r²SCAN run on BaAgZnGe2 (I-4m2) finished: barium electric field gradient (Vzz) = 3.31 ×10²¹ V/m², asymmetry parameter η of the Ba EFG tensor = 0.00, absolute value of the nuclear quadrupole coupling constant of barium = 18.9 MHz, position of the highest-frequency peak in the barium NQR spectrum = 9.43 MHz, silver electric field gradient (Vzz) = -2.98 ×10²¹ V/m², asymmetry parameter η of the Ag EFG tensor = 0.00
r²SCAN run on tetragonal Ti4RuBi2 (I4/mcm), 99Ru Mössbauer spectroscopy finished: isomer shift at Ru nuclei with respect to a metallic Ru absorber = 0.40 mm/s, Ru Mössbauer quadrupole coupling constant e²qQ = -0.34 mm/s, ruthenium electric field gradient (Vzz) = -4.33 ×10²¹ V/m², asymmetry parameter η of the Ru EFG tensor = 0.00
AM05+U run on rhombohedral BiCsSe2 (R-3m), on the lattice of SmCsSe2 finished: calculated minimum direct band gap = 1.363 eV
HSE run on tetragonal GaPH4Cl4 (I41/a) finished: calculated bandgap = 5.90 eV
r²SCAN run on hexagonal Ir5Si3 (P63/mmc) finished: volume = 14.2 Å³ per atom
HSE06 + SOC run on tetragonal CsAs4F13 (I-4), n-type conduction finished: (PF/τ)_max (300 K) = 8.8 ×10¹⁰ W/(m K² s), (PF/τ)_max (600 K) = 13 ×10¹⁰ W/(m K² s), (PF/τ)_max (900 K) = 12 ×10¹⁰ W/(m K² s)
r2SCAN with HSE06 band edges run on cubic Cd3BeS4 (P-43m), Be-site vacancy (remark: further charges may be stable) finished: ZPL position for electron capture by a center of charge -1 = 1.51 eV, relaxation energy E_rel (electron capture, initial charge -1) = 0.54 eV, ⟨ħω⟩ (e⁻ capture, initial q = -1) = 21 meV, HR factor S, lower limit (e⁻ capture, charge state -1) = 25.2, classical energy barrier to non-radiative electron capture by the defect in charge state -1 = 0.44 eV, photoluminescence peak energy for radiative recombination of a conduction-band electron with the defect in charge state -1 = 0.97 eV
r2SCAN+rVV10 run on Ti2V3P5 (P-6m2) finished: largest atom-resolved magnetic moment = 1.28 μ_B, saturation magnetization = 0.00 T, Fermi-level spin polarization magnitude = 0.00 %, energetic preference for ferromagnetism over the lowest-lying alternative ordering = -78 meV per magnetic atom
r2SCAN+U run on orthorhombic MnFe3O5 (Cmcm), at 300 K finished: lattice thermal conductivity κL = 5.2 W/m·K, isotopically pure κph = 5.2 W/m·K, lattice thermal conductivity including grain-boundary scattering (100 nm grains) = 4.1 W/m·K, thermal diffusivity due to phonons = 1.6 mm²/s, volumetric specific heat at constant volume = 3.27 MJ/(m³ K), heat-capacity-weighted anharmonic phonon linewidth as a percentage of frequency = 3.3
r²SCAN run on tetragonal GaAl4Sb2As3 (I-4m2) finished: effective mass of electrons = 0.18 mₑ
G0W0 with spin-orbit coupling run on baddeleyite-type NbON (P21/c) finished: calculated bandgap = 2.49 eV; vs lab value: NbON (P21/c): band gap = 2.1 eV (film)
r2SCAN+U run on hexagonal CaFeO3 (P63/mmc) finished: net spin moment = 0.00 μ_B/atom
PBEsol+DMFT run on Hf2VS2Se4 (Cm), +2% biaxial strain in the (001) plane finished: calculated bandgap = 0.00 eV
r²SCAN run on Pd8In2S (Immm) finished: Pd 4d partial density of states at the Fermi level per eV per Pd atom = 0.37, In 5s partial density of states at the Fermi level per eV per In atom = 0.086, In 5p partial density of states at the Fermi level per eV per In atom = 0.30, S 3p partial density of states at the Fermi level per eV per S atom = 0.64
HSE run on orthorhombic LiAgMnCl4 (Imma) finished: calculated bandgap = 4.37 eV
r2SCAN+rVV10 run on CdGeAs2 (101) (I-42d)/AgInS2 (101) (I-42d) junction, coincidence cell 2 finished: work of separation = 0.68 J m-2, shortest interatomic distance across the interface = 2.55 Å, interfacial dipole step Δ_dip = -1.10 eV
r²SCAN run on monoclinic Y8NiZn2 (C2/m) finished: Y 4d orbital occupancy per atom = 2.2, band center ε_4d − EF of occupied Y states = -1.34 eV, Ni 3d orbital occupancy per atom = 8.8, band center ε_3d − EF of occupied Ni states = -2.12 eV, Zn 3d orbital occupancy per atom = 9.9, band center ε_3d − EF of occupied Zn states = -7.26 eV
r2SCAN + SOC run on Ga3AsTeSe2 (Cm) (remark: The undoped crystal's own electrons and holes change the coefficient by 10 μV/K or more up to 10¹⁸ per cm³ at 600 K and up to 10¹⁹ at 900 K, and the second set's often at heavier doping and lower temperature too. Those values, of which some even have their sign reversed, hang on the gap, and on giving electrons and holes the same relaxation time. r2SCAN usually makes a gap too narrow. HSE06 gives these bands a gap of 0.85 eV) finished: thermopower S (undoped, best-conducting direction, 600 K) = -74 uV/K, thermopower S (undoped, best-conducting direction, 900 K) = -66 uV/K, Seebeck coefficient α without doping (second most conductive axis, T = 300 K) = -554 uV/K, Seebeck coefficient α without doping (second most conductive axis, T = 600 K) = -316 uV/K, Seebeck coefficient α without doping (second most conductive axis, T = 900 K) = -243 uV/K
r²SCAN run on orthorhombic EuNiGe2 (Cmcm), (001) slab, top layer EuNiGe2, then EuNiGe2 finished: work function φ = 3.86 eV
r2SCAN with HSE06 band edges run on CuAu-ordered CuInS2, In-on-Cu antisite (remark: further charges may be stable) finished: (+/2+) level relative to the valence band maximum = 1.08 eV, (+/2+) level's depth below the conduction band minimum = 0.05 eV, (0/+) level relative to the valence band maximum = 1.11 eV, (0/+) level's depth below the conduction band minimum = 0.01 eV
r²SCAN run on cubic La6Mg23Sb (Fm-3m), (100) slab, top layer 4 Mg, then La finished: work function φ = 3.49 eV
r2SCAN with hybrid band edges run on interface between Ta2Zr2O9 and GaN (remark: a learned potential made the glass) finished: Ev(GaN) - Ev(Ta2Zr2O9) = 1.02 eV
GGA-PBEsol run on orthorhombic GaAl2SbAs2 (Imm2) (remark: doubtful) finished: hole conductivity effective mass (directional harmonic mean) = 0.167 mₑ
r2SCAN + SOC run on monoclinic ZnSb2F8 (C2/m), n-type conduction finished: absolute Seebeck coefficient S(T = 900 K) at doping level N = 1e+18 cm⁻³ = -763 uV/K, absolute Seebeck coefficient S(T = 900 K) at doping level N = 1e+19 cm⁻³ = -564 uV/K, absolute Seebeck coefficient S(T = 900 K) at doping level N = 1e+20 cm⁻³ = -367 uV/K, absolute Seebeck coefficient S(T = 900 K) at doping level N = 1e+21 cm⁻³ = -178 uV/K